Simulation summary

DFT (r2SCAN) run on LaRuZn4 [Cmmm] finished: energy above hull (E_hull) = 107 meV atom⁻¹, cohesion energy = 2.90 eV/atom, D(E_F) = 0.46 per eV per atom, Sommerfeld constant without mass enhancement = 6.48 mJ/(mol K²), density ρ = 6.91 g cm⁻³
DFT (r2SCAN) run on tetragonal ScNi12Sn3 [P4/mmm] finished: energy above hull (E_hull) = 23 meV atom⁻¹, cohesion energy = 4.54 eV/atom, D(E_F) = 0.58 per eV per atom, Sommerfeld constant without mass enhancement = 21.9 mJ/(mol K²), density ρ = 9.17 g cm⁻³, energy of formation including the spin-orbit interaction = -0.186 eV/atom
DFT (r2SCAN) run on monoclinic Au3InGaSb [P2_1/m] finished: energy above hull (E_hull) = 57 meV atom⁻¹, cohesion energy = 3.14 eV/atom, D(E_F) = 0.37 per eV per atom, Sommerfeld constant without mass enhancement = 5.16 mJ/(mol K²), density ρ = 12.05 g cm⁻³, energy of formation including the spin-orbit interaction = -0.135 eV/atom
DFT (r2SCAN) run on hexagonal Co2Ga5 [P6_3/mmc] finished: energy above hull (E_hull) = 65 meV atom⁻¹, cohesion energy = 3.51 eV/atom, D(E_F) = 0.12 per eV per atom, Sommerfeld constant without mass enhancement = 1.96 mJ/(mol K²), density ρ = 8.06 g cm⁻³
r²SCAN+rVV10 run on trigonal NbTeSe [P3m1] finished: energy above hull (E_hull) = 59 meV atom⁻¹, cohesion energy = 4.72 eV/atom, D(E_F) = 0.71 per eV per atom, Sommerfeld constant without mass enhancement = 5.01 mJ/(mol K²), density ρ = 6.77 g cm⁻³, energy of formation including the spin-orbit interaction = -0.726 eV/atom
DFT (r2SCAN) run on tetragonal LaAg8Ga4 [I4/mmm] finished: energy above hull (E_hull) = 55 meV atom⁻¹, cohesion energy = 3.11 eV/atom, D(E_F) = 0.33 per eV per atom, Sommerfeld constant without mass enhancement = 10.3 mJ/(mol K²), density ρ = 9.02 g cm⁻³
DFT (r2SCAN) run on orthorhombic Ba3Ga2SnSi [Imm2] finished: energy above hull (E_hull) = 23 meV atom⁻¹, cohesion energy = 3.45 eV/atom, D(E_F) = 0.33 per eV per atom, Sommerfeld constant without mass enhancement = 5.39 mJ/(mol K²), density ρ = 5.04 g cm⁻³, energy of formation including the spin-orbit interaction = -0.636 eV/atom
DFT (r2SCAN) run on monoclinic LaCoGa [P2_1/c] finished: energy above hull (E_hull) = 69 meV atom⁻¹, cohesion energy = 4.22 eV/atom, D(E_F) = 0.62 per eV per atom, Sommerfeld constant without mass enhancement = 4.41 mJ/(mol K²), density ρ = 7.16 g cm⁻³
DFT (r2SCAN) run on VMn3P4 [Pm] finished: energy above hull (E_hull) = 10 meV atom⁻¹, cohesion energy = 4.13 eV/atom, D(E_F) = 0.42 per eV per atom, Sommerfeld constant without mass enhancement = 7.92 mJ/(mol K²), density ρ = 5.29 g cm⁻³
DFT (r2SCAN) run on Y6PdAg5 [Cmmm] finished: energy above hull (E_hull) = 8 meV atom⁻¹, cohesion energy = 4.01 eV/atom, D(E_F) = 0.57 per eV per atom, Sommerfeld constant without mass enhancement = 16.2 mJ/(mol K²), density ρ = 6.98 g cm⁻³
DFT (r2SCAN) run on U2Pd2Sn [P4/mbm] finished: energy above hull (E_hull) = 27 meV atom⁻¹, cohesion energy = 4.98 eV/atom, D(E_F) = 1.00 per eV per atom, Sommerfeld constant without mass enhancement = 11.80 mJ/(mol K²), density ρ = 11.77 g cm⁻³, energy of formation including the spin-orbit interaction = -0.505 eV/atom; vs experiment: Sommerfeld coefficient 203 mJ/(mol K²) (from the specific heat)
DFT (r2SCAN) run on cubic Ra2CaRuO6 [Fm-3m] finished: energy above hull (E_hull) = 0.0 meV atom⁻¹, cohesion energy = 5.21 eV/atom, D(E_F) = 0.54 per eV per atom, Sommerfeld constant without mass enhancement = 12.6 mJ/(mol K²), density ρ = 7.62 g cm⁻³, energy of formation including the spin-orbit interaction = -2.378 eV/atom
DFT (r2SCAN) run on monoclinic Cu6ZnGa2 [C2/m] finished: energy above hull (E_hull) = 24 meV atom⁻¹, cohesion energy = 3.48 eV/atom, D(E_F) = 0.25 per eV per atom, Sommerfeld constant without mass enhancement = 5.22 mJ/(mol K²), density ρ = 8.77 g cm⁻³
DFT (r2SCAN) run on Cu4Ga3 [R-3] finished: energy above hull (E_hull) = 104 meV atom⁻¹, cohesion energy = 3.46 eV/atom, D(E_F) = 0.26 per eV per atom, Sommerfeld constant without mass enhancement = 4.34 mJ/(mol K²), density ρ = 8.44 g cm⁻³
DFT (r2SCAN) run on orthorhombic Hf4PtZn3 [Pmm2] finished: energy above hull (E_hull) = 47 meV atom⁻¹, cohesion energy = 4.89 eV/atom, D(E_F) = 0.68 per eV per atom, Sommerfeld constant without mass enhancement = 12.80 mJ/(mol K²), density ρ = 12.57 g cm⁻³, energy of formation including the spin-orbit interaction = -0.446 eV/atom
DFT (r2SCAN) run on tetragonal Hf2MnRu [P4/mmm] finished: energy above hull (E_hull) = 79 meV atom⁻¹, cohesion energy = 5.99 eV/atom, D(E_F) = 0.69 per eV per atom, Sommerfeld constant without mass enhancement = 6.56 mJ/(mol K²), density ρ = 12.46 g cm⁻³, energy of formation including the spin-orbit interaction = -0.435 eV/atom
DFT (r2SCAN) run on orthorhombic Rh6GaAl5 [Cmmm] finished: energy above hull (E_hull) = 1 meV atom⁻¹, cohesion energy = 5.55 eV/atom, D(E_F) = 0.24 per eV per atom, Sommerfeld constant without mass enhancement = 6.7 mJ/(mol K²), density ρ = 8.58 g cm⁻³
DFT (r2SCAN) run on tetragonal Y3Ru2Hg [P4/mmm] finished: energy above hull (E_hull) = 0.0 meV atom⁻¹, cohesion energy = 4.68 eV/atom, D(E_F) = 0.58 per eV per atom, Sommerfeld constant without mass enhancement = 8.16 mJ/(mol K²), density ρ = 8.60 g cm⁻³, energy of formation including the spin-orbit interaction = -0.470 eV/atom
DFT (r2SCAN) run on tetragonal IrZnSn [P4/nmm] finished: energy above hull (E_hull) = 67 meV atom⁻¹, cohesion energy = 4.18 eV/atom, D(E_F) = 0.27 per eV per atom, Sommerfeld constant without mass enhancement = 1.92 mJ/(mol K²), density ρ = 11.61 g cm⁻³, energy of formation including the spin-orbit interaction = -0.213 eV/atom
DFT (r2SCAN) run on triclinic La4FeGa [P-1] finished: energy above hull (E_hull) = 111 meV atom⁻¹, cohesion energy = 4.01 eV/atom, D(E_F) = 0.83 per eV per atom, Sommerfeld constant without mass enhancement = 11.70 mJ/(mol K²), density ρ = 6.36 g cm⁻³
DFT (r2SCAN) run on orthorhombic TaAsTe [Immm] finished: energy above hull (E_hull) = 101 meV atom⁻¹, cohesion energy = 4.75 eV/atom, D(E_F) = 0.46 per eV per atom, Sommerfeld constant without mass enhancement = 3.21 mJ/(mol K²), density ρ = 10.01 g cm⁻³, energy of formation including the spin-orbit interaction = -0.374 eV/atom
DFT (r2SCAN) run on hexagonal Ti6IrGe2 [P-62m] finished: energy above hull (E_hull) = 67 meV atom⁻¹, cohesion energy = 5.42 eV/atom, D(E_F) = 0.57 per eV per atom, Sommerfeld constant without mass enhancement = 12.06 mJ/(mol K²), density ρ = 7.03 g cm⁻³, energy of formation including the spin-orbit interaction = -0.648 eV/atom
DFT (r2SCAN) run on monoclinic Ca2Pd6BiSb [C2/m] finished: energy above hull (E_hull) = 88 meV atom⁻¹, cohesion energy = 3.92 eV/atom, D(E_F) = 0.27 per eV per atom, Sommerfeld constant without mass enhancement = 6.4 mJ/(mol K²), density ρ = 8.65 g cm⁻³, energy of formation including the spin-orbit interaction = -0.548 eV/atom
DFT (r2SCAN) run on orthorhombic MgAg14Au [Amm2] finished: energy above hull (E_hull) = 26 meV atom⁻¹, cohesion energy = 2.88 eV/atom, D(E_F) = 0.26 per eV per atom, Sommerfeld constant without mass enhancement = 9.8 mJ/(mol K²), density ρ = 10.37 g cm⁻³, energy of formation including the spin-orbit interaction = -0.051 eV/atom